First-principles data

crystal	symmetry	case	method	mean atomic volume [Å3/atom]	lab value
WFe$_3$Si$_2$	No. 123	-	GGA-PBEsol	11.1	-
K$_6$HF$_5$	No. 12	-	r²SCAN	19.2	-
GaSnTaO$_6$	No. 2	-	r2SCAN+rVV10	11.0	-
Sc$_2$Pd$_4$ZnIn	No. 166	-	r²SCAN	16.6	-
Ta2RuAl3	P63/mmc	-	GGA-PBEsol	15.2	-
Y$_8$CAs$_4$S$_3$	No. 166	-	r²SCAN	22.3	-
TaOBr2I	C2/m	-	rev-vdW-DF2	27.6	-
NaLa(CO$_3$)$_2$	No. 26	-	r2SCAN+rVV10	11.8	-
Nd$_2$(CN$_2$)S$_2$	No. 12	-	r²SCAN	19.2	-
Sc$_2$AlSnC	No. 123	-	r²SCAN	17.1	-
CuNiCo$_2$O$_4$	No. 10	-	SevenNet-l3i5 (machine-learned potential)	11.1	-
Pt$_3$Ag	No. 187	-	r2SCAN+rVV10	15.6	Pt3Ag (Pm-3m): volume = 14.83 Å³/atom (diffraction)
BaO2	Pnma	-	r²SCAN	16.7	BaO2 (I4/mmm): volume = 16.33 Å³/atom (diffraction)
NbVF$_6$	No. 139	-	MACE-MPA-0 (machine-learned potential)	17.0	-
BaSr2CaSn2Ti2O12	R3m	-	r²SCAN	12.8	-
AgHgAt$_2$	No. 2	-	r2SCAN+rVV10	35.7	-
C$_{14}$H$_{20}$N$_2$O$_3$S	No. 2	-	r2SCAN+rVV10	8.9	-
Mg$_5$CdO$_6$	No. 123	-	GGA-PBEsol	10.2	-
Ba2ScAgO4	P4/mmm	-	r²SCAN	17.9	-
Zn2ScPN4	I-4	-	MACE-MPA-0 (machine-learned potential)	11.6	-
BiMg$_2$O$_4$	No. 12	-	r²SCAN	14.2	-
Zr4CuZn	P4/mmm	-	HSE	20.0	-
TaCo$_2$B$_2$	No. 36	-	r²SCAN	9.5	-
La$_3$Pt$_3$InGaSn	No. 6	ε$_{biax}$ = -1.5% in the (100) plane	PET-OMAD-S (machine-learned potential)	22.3	-